Simulation summary

When PbSe (Fm-3m) is measured, the longitudinal speed of sound is 3200 m/s (300 K, ultrasonic pulse-echo), the transverse speed of sound is 1750 m/s (300 K, ultrasonic pulse-echo), the mean speed of sound is 1.963 km/s and the Debye temperature is 138 K (200 K, calorimetric). Calculations on rocksalt PbSe with r²SCAN+rVV10 yield a bulk over shear modulus of 1.79, a longitudinal sound speed of 3.41 km/s, a transverse sound speed of 1.93 km/s, a mean sound speed of 2.15 km/s, a Debye temperature of 208 K and a minimum lattice thermal conductivity of 0.43 W/(m K).
In the lab, CuInS2 (I-42d) shows a volume of 21.22 Å³/atom (diffraction). Calculations on CuAu-ordered CuInS₂ [P-4m2, No. 115] with r²SCAN yield a volume of 21.2 Å³ per atom.
With r²SCAN with HSE06 band edges, we obtain for Mo on the As site in As₂O₈Zn₃ [P2₁/c, No. 14] (in the growth that favours it most) a formation energy with Fermi level at valence band top (charge +1) of -2.20 eV and a formation energy with Fermi level at valence band top (charge -1) of 5.13 eV.
With r²SCAN+rVV10, we obtain for the Cd₂GeAs₄ (101) (Pnma)/Bi₂Ti₄O₁₁ (100) (C2/c) interface, lattice match 2 a work of separation of 0.319 J/m², a shortest distance across of 1.88 Å and an interface dipole of 0.244 eV.
Calculations on AgCd₈GdHg₂₂S₃₂ [P-42m, No. 111] with r²SCAN+rVV10 (remark: the magnetic order is undecided) yield a net moment of 0.11 μB per atom.
With r²SCAN, we obtain for Cu₃O₆Sr₂Y [P4/mmm, No. 123] an energy above hull of 31 meV/atom, a cohesive energy of 5.17 eV/atom and a density of 5.55 g/cm³.
With r²SCAN, we obtain for Ge₄La₃Zn₂ [C2/m, No. 12] an absorption of a small sphere in water (400 to 700 nm) of 15 μm²/μm³ and an absorption of a small sphere in water (700 to 1350 nm) of 5.1 μm²/μm³.
Calculations on CoKO₈Tc₂ [P-3, No. 147] with r²SCAN+U yield a net moment of 0.17 μB per atom.
Calculations on F₆Fr₂Se [P-3m1, No. 164] with r²SCAN yield a field gradient Vzz (Fr) of 5.45 ×10²¹ V/m², a field gradient's asymmetry (Fr) of 0.00, a field gradient Vzz (Se) of 0.32 ×10²¹ V/m², a field gradient's asymmetry (Se) of 0.00, a field gradient Vzz (F) of 13.2 ×10²¹ V/m² and a field gradient's asymmetry (F) of 0.04.
Calculations on C₂Fe₂La [Fmmm, No. 69] with r²SCAN yield a lattice constant a of 4.869 Å, a lattice constant b of 4.870 Å, a lattice constant c of 10.39 Å, a density of 7.400 g/cm³, a mean distance to the nearest neighbour of 2.135 Å and a mean distance from Fe to its 4 nearest neighbours of 1.918 Å.
With rev-vdW-DF2, we obtain for Mo₄PtRh₃ [Fmm2, No. 42] (remark: doubtful: it includes the strain energy of another functional's geometry) an energy of formation of -0.25 eV per atom.
With HSE, we obtain for Ge on the Si site in amorphous O-Si (33.3 at.% Si, balance O) (mean over sites) (remark: this method failed its lab check; a learned potential made the glass; HSE06 spreads holes too much in silica; often metastable) a transition level above valence band (+1/0) of -0.26 eV and a transition level below conduction band (+1/0) of 7.75 eV.